DFT results

Li2TlVSe4 (#121) by r2SCAN+rVV10 → formation energy -0.9 eV/atom
C3H7N4Cl (#15) by r2SCAN+rVV10 → electrons per atom (filled shells, C 2p) 2.7, band centre from the valence band top (filled shells, C 2p) -5.02 eV, electrons per atom (filled shells, H 1s) 0.6, band centre from the valence band top (filled shells, H 1s) -6.62 eV, electrons per atom (filled shells, N 2p) 3.4, band centre from the valence band top (filled shells, N 2p) -5.23 eV
SrZn5 (#191) by r²SCAN → highest mode slope 6.3 cm-1/GPa, highest mode Gruneisen parameter 1.90, least Gruneisen parameter of modes from 50 cm-1 0.9, bulk modulus 64 GPa
VRuPt2 (#59) by r²SCAN → volume 14 Å³/atom
TbB4 (P4/mbm) by revTPSS → bulk modulus 187 GPa [measured: bulk modulus = 176.1 GPa (powder, 295 K, diamond-cell XRD to 10 GPa)]
SrAl2S4 (strontium thioaluminate) (#66) by r²SCAN → Frohlich binding (hole) 90 meV, Frohlich binding (electron) 76 meV
K2PtSe2 (#71), evaluated at temperature T = 300 K by r2SCAN+rVV10 → median speed (heat carriers along the worst direction) 1.3 km/s, median lifetime (heat carriers along the worst direction) 16 ps
w-boron nitride(21-30) surface (#186), outermost layer BN, subsurface BN, from the bulk band edges by HSE → surface ionization energy 7.2 eV
orthorhombic lutetium molybdate, vacancy on the lutetium sublattice (V_Lu), at the chemical potential limit most favorable to the defect by r2SCAN with HSE06 band edges → formation energy with Fermi level at valence band top (charge +3) 3.35 eV, formation energy with Fermi level at valence band top (charge +2) 2.56 eV, formation energy with Fermi level at valence band top (charge +1) 4.43 eV, formation energy with Fermi level at valence band top (charge 0) 6.21 eV, formation energy with Fermi level at valence band top (charge -2) 11.22 eV, formation energy with Fermi level at valence band top (charge -3) 13.99 eV
Sr2YTaO6 (strontium yttrium tantalate) (#14) by r²SCAN → highest mode slope 5.5 cm-1/GPa, highest mode Gruneisen parameter 1.02, least Gruneisen parameter of modes from 50 cm-1 0.45, bulk modulus 150 GPa
PdCu2Al3 (#123) by r²SCAN → volume 13 Å³/atom
CsSmCdTe3 (Cmcm), at 300 K by r2SCAN+rVV10 → lattice thermal conductivity (a) 1.4 W/(m K), lattice thermal conductivity (b) 0.42 W/(m K), lattice thermal conductivity (c) 0.97 W/(m K)
Ti2MnPt9 (P4/mmm) by r²SCAN → largest spin moment within a sphere 4.22 μB
Y2TeSe2 (#71) by r2SCAN+rVV10 → bulk modulus 44 GPa
GaVF4 (#15) by r2SCAN+U → energy above hull 111 meV/atom, density 3.94 g/cm³
La5Cu4AuAl15(1110) surface (#107), outermost layer Cu4Au, subsurface La5Al10 and, on the other side, outermost layer 5 Al, subsurface La5Al10 by r²SCAN → mean surface energy 1.28 J/m², mean tensile surface stress averaged over directions 0.9 N/m